Compound, Symmetry, Case, Method, Result, measured
Ba2TeSe2, "I4/mmm, tetragonal", electrons, HSE06 + SOC, "Seebeck coefficient (1e+18 cm⁻³ doping, 600 K) -588 μV/K; Seebeck coefficient (1e+19 cm⁻³ doping, 600 K) -390 μV/K; Seebeck coefficient (1e+20 cm⁻³ doping, 600 K) -203 μV/K; Seebeck coefficient (1e+21 cm⁻³ doping, 600 K) -73 μV/K", -
SbO2, P-1, -, "a learned potential, on a structure that the potential relaxed and DFT didn't", "MLIP-relaxed volume (no DFT relaxation) 17.21 Å³/atom; formation energy from a machine-learning potential on its own relaxed structure without DFT relaxation -1.492 eV per atom; machine-learned force field energy above the hull of competing phases (MLFF-optimised geometry, not optimised by DFT) 107 meV per atom", Sb2O4 (phase not stated): formation enthalpy -908 kJ/mol (298 K); SbO2 (Pna21): volume 12.83 Å³/atom (diffraction)
CrGeO4, "I41md, tetragonal", -, PET-OMat-S (machine-learned potential), C44 98.87 GPa; isotropic Poisson ratio (VRH) 0.287; longitudinal wave velocity of the polycrystalline aggregate 8.019 km s⁻¹; transverse sound velocity vt of the polycrystalline aggregate 4.381 km s⁻¹; Debye temperature (elastic) 678.8 K, -
Ag3InGeO5, P-1, -, r2SCAN+rVV10, magnetic moment 0.0 μB/atom, -
PdPtTeO6, P-31c, -, r2SCAN meta-GGA, bulk modulus B 147 GPa, -
Sc2ReB6, "Pbam, orthorhombic", -, r2SCAN meta-GGA, bulk modulus B 234 GPa, -
Y6Sb3As2Te, C2/m, -, r2SCAN+rVV10, interband imaginary permittivity ε″ at 3 eV 11; interband imaginary permittivity ε″ at 5 eV 10, -
NaBC, "P63/mmc, hexagonal", "+3% equibiaxial strain in (0001), other strain components zero", DFT-LDA, lowest zone-center optical phonon frequency (negative if imaginary) 158.2 cm⁻¹; average ε∞ 9.036; static refractive index n(0) averaged over directions 3.006, -
CaB2S4, Cccm, -, r2SCAN meta-GGA, C11 192 GPa; C12 21.2 GPa; C13 21.2 GPa; C22 91.5 GPa; C23 23.3 GPa; C33 92.0 GPa, -
SmTh3N4, "R-3m, rhombohedral", -, r2SCAN meta-GGA, calculated density 11.00 g/cm³; energy above the lowest-energy combination of other phases 5 meV per atom; density of states at the Fermi energy 0.35 per eV per atom, -
C12H14N2O, P-1, -, r2SCAN+rVV10, convex hull distance ΔE_hull 160 meV per atom; atomisation energy per atom 4.87 eV per atom; calculated density 1.35 g/cm³, -
3R-AgInO2, -, uniaxially strained by +2% along [11-20], DFT (PBEsol), lowest zone-center optical phonon frequency (negative if imaginary) 83.32 cm⁻¹, -